[r²SCAN+rVV10] Cu2Te4TiTl2 (C222): volume = 28 Å³ per atom
[PET-MAD-S 1.6 (machine-learned potential)] Cd2InSbS4Br2 (Cm): volume = 27 Å³ per atom
[DFT-PBEsol] Mo3Ti2 (C2/m): volume = 15 Å³ per atom
[DFT-r2SCAN] Ga2Se6Zn3 (R3): volume = 24 Å³ per atom
[DFT-PBEsol] zinc-blende gallium mononitride (F-43m): volume = 11 Å³ per atom [experiment: GaN (P63mc): volume 11.52 Å³/atom (diffraction)]
[DFT-PBE] yttrium nickel borocarbide (YNi2B2C) (I4/mmm), -3% isotropic strain within the (001) plane: volume = 11 Å³ per atom
[DFT-PBE] plutonium monoboride (PuB) (I4/mmm): volume = 17 Å³ per atom [experiment: PuB (Fm-3m): volume 14.89 Å³/atom (diffraction)]
[vdW-DF-cx] C (R-3m): volume = 9 Å³ per atom [experiment: C (Fd-3m): volume 5.67 Å³/atom (293 K, diffraction)]
[DFT-r2SCAN] α-germanium(II) telluride (R3m), at 3 GPa: volume = 26 Å³ per atom [experiment: GeTe (Fm-3m) at ambient pressure: volume 27.27 Å³/atom (diffraction)]
[DFT-PBEsol] rock-salt titanium(III) nitride (Fm-3m), -0.5% isotropic strain within the (110) plane: volume = 9 Å³ per atom [experiment: unstrained TiN (Fm-3m): volume 9.49 Å³/atom (diffraction)]
[DFT-PBEsol] Ba2CoO6Sb (C2/c): volume = 13 Å³ per atom
[r²SCAN+rVV10] Sr2I3Br (Pmc21): volume = 40 Å³ per atom
[DFT-r2SCAN] Hf2NiIr5 (P4/mmm): volume = 15 Å³ per atom
[rev-vdW-DF2] LiPb2Sn (Fm-3m): volume = 29 Å³ per atom
[r²SCAN+rVV10] AgBiSe2 (P-3m1): volume = 25 Å³ per atom [experiment: AgBiSe2 (R-3m): volume 24.77 Å³/atom (diffraction)]
[r²SCANh] chromous fluoride (CrF2) (Pbam): volume = 13 Å³ per atom [experiment: CrF2 (P21/c): volume 12.96 Å³/atom (diffraction)]